- KAs4O6Br (P6/mmm, 12 atoms per cell, X-ray diffraction): unit cell volume (measured) 214 Å³
- VSbRu (F-43m, 12 atoms per cell, experimental value quoted from Evers et al.): unit cell volume (measured) 223 Å³
- GeAs4Te7 (trigonal, P-3m1, 12 atoms per cell, metastable compound): unit cell volume (measured) 334 Å³
- EuBi2IO4 (P4/mmm, 8 atoms per cell, diffraction): unit cell volume (measured) 148 Å³
- LaNi2 (Fd-3m, 24 atoms per cell, diffraction): unit cell volume (measured) 381 Å³
- Sr2CaWO6 (P21/c, 20 atoms per cell, 293 K, diffraction): unit cell volume (measured) 277 Å³
- NiTe2 (pyrite, Pa-3, 12 atoms per cell, synthesized under high pressure): unit cell volume (measured) 259 Å³
- Th2BiN2 (I4/mmm, Z = 2, diffraction): unit cell volume (measured) 226 Å³
- SmF3 (DO6, P-3c1, 24 atoms per cell): unit cell volume (measured) 303 Å³
- MgCuSn (F-43m, 12 atoms per cell, diffraction): unit cell volume (measured) 241 Å³
- Ho2Cu2O5 (Pna21, Z = 4, diffraction): unit cell volume (measured) 472 Å³
- TiPbO3 (P4mm, Z = 1, 158 K, diffraction): unit cell volume (measured) 63 Å³
- SnH8C2I3N (Pna21, Z = 4, diffraction): unit cell volume (measured) 1070 Å³
- Pr2InGe2 (P4/mbm, 10 atoms per cell, diffraction): unit cell volume (measured) 247 Å³
- Cu (fcc, Fm-3m, 4 atoms per cell): unit cell volume (measured) 47 Å³
- EuZn5 (P6/mmm, Z = 1, diffraction): unit cell volume (measured) 110 Å³
- Mn2CoGa (F-43m, Z = 4, X-ray diffraction): unit cell volume (measured) 202 Å³
- KB3H8 (P21/m, Z = 2, 221 K, diffraction): unit cell volume (measured) 240 Å³
- SrTiO3 (cubic perovskite, Pm-3m, 5 atoms per cell, ceramic, 298 K, powder XRD): unit cell volume (measured) 59 Å³
- Mg2SnO4 (spinel, Fd-3m, 56 atoms per cell): unit cell volume (measured) 647 Å³
- LiAlSi4O10 (P2/c, Z = 2, diffraction): unit cell volume (measured) 424 Å³
- SiP2 (pyrite, Pa-3, 12 atoms per cell): unit cell volume (measured) 186 Å³
- BaVAs2O8 (P21/c, 48 atoms per cell, diffraction): unit cell volume (measured) 671 Å³
- VSi2 (C40, P6222, Z = 3): unit cell volume (measured) 115 Å³